Calculated properties

potassium cerium plutonium oxide K2CePuO4 (space group P2/m, No. 10) by r2SCAN+U => fully spin-polarised energy range at the top of the valence band 3.18 eV, opposite-spin CBM relative to the overall CBM 0.37 eV
potassium orthovanadate (space group Pnma, No. 62), temperature: 300 by Boltzmann equation in the hybrid HSE06 => average phonon linewidth-to-frequency ratio at 300 K from the Boltzmann transport equation with HSE06 19.04 %
cesium iron iridium fluoride Cs12FeIr3F28 (space group Immm, No. 71) by r2SCAN => volume 20.6 A^3/atom
Ni8Rh2Sn (space group C2/m) by r2SCAN => nearest-neighbour Ni–Ni distance 2.46 Å, nearest-neighbour bond length d(Ni–Rh) 2.48 Å, nearest-neighbour bond length d(Ni–Sn) 2.59 Å
L21 Fe2MnSi by PBEsol => cell length a 5.543 Å, mass density 7.594 g cm⁻³, average nearest-neighbor distance 2.400 Å, minimum first-shell coordination distance d_min of Mn 2.400 Å, maximum distance from Mn to its first-shell neighbors 2.400 Å; vs expt.: a = 5.663 Å (L2_1 full Heusler, 300 K, powder XRD)
ILa3O4 (space group P4/mmm, No. 123) by r2SCAN => mass density 5.986 g cm⁻³, average nearest-neighbor distance 2.522 Å, cell length a 4.145 Å, c-axis lattice parameter 9.809 Å, mean I-site bond distance (CN = 20) 3.952 Å
calcium selenide (100)/cubic copper(I) iodide (100) interface by r2SCAN+rVV10 => ideal work of separation 0.610 J/m2, minimum atom–atom distance between film and substrate 2.34 Å, dipole potential step across the interface -1.33 eV
Al4As2PSb (space group R3m, No. 160), at 1.5 GPa by PBEsol => theoretical energy band gap 0.29 eV
intermetallic MgAg4Zn4 (space group I4/mmm, No. 139) by r2SCAN => electric field gradient V_zz at Zn -0.97 ×10²¹ V/m², EFG asymmetry parameter η at the Zn site 0.33, magnitude of the Zn quadrupole coupling constant 2.87 MHz, highest Zn NQR frequency 0.844 MHz
beta-cesium lead bromide by HSE06 + spin-orbit coupling => intrinsic S_aa(900 K) 64 uV/K, Seebeck tensor component S_cc at 900 K without doping -102 uV/K
Ra2YCo3O7 (space group P2/m) by HSE06 => maximum absolute site-projected moment within Co spheres 2.45 μ_B
intermetallic Ca2MgGa6 (space group P-3m1, No. 164) by r2SCAN => Bader volume averaged over Ca sites 14.7 Å^3, Bader volume averaged over Mg sites 7.2 Å^3, Bader volume averaged over Ga sites 24.4 Å^3
GeIn7IrO8 (space group F-43m, No. 216) by r2SCAN => splitting of the top two valence bands 0.00 eV
iron orthogermanate (space group Fd-3m, No. 227), on the r2SCAN+U structure by HLE17 => theoretical energy band gap 0.97 eV; vs expt.: optical gap = 2.3 eV (spinel, single crystal, approximate, optical absorption edge)
ZnBe2Se3 (space group Cc), at 300 K by r2SCAN => median mean free path of heat carriers 200 nm, median heat-carrier speed 2.8 km s⁻¹, κ-weighted median phonon relaxation time 69 ps
hafnium platinum aluminum antimonide Hf2Pt2AlSb (space group I-42d, No. 122), positive charge carriers (holes) by HSE06 + spin-orbit coupling => S at carrier concentration 1e+18 cm⁻³ and T = 600 K 657 uV/K, S at carrier concentration 1e+19 cm⁻³ and T = 600 K 459 uV/K, S at carrier concentration 1e+20 cm⁻³ and T = 600 K 264 uV/K, S at carrier concentration 1e+21 cm⁻³ and T = 600 K 94 uV/K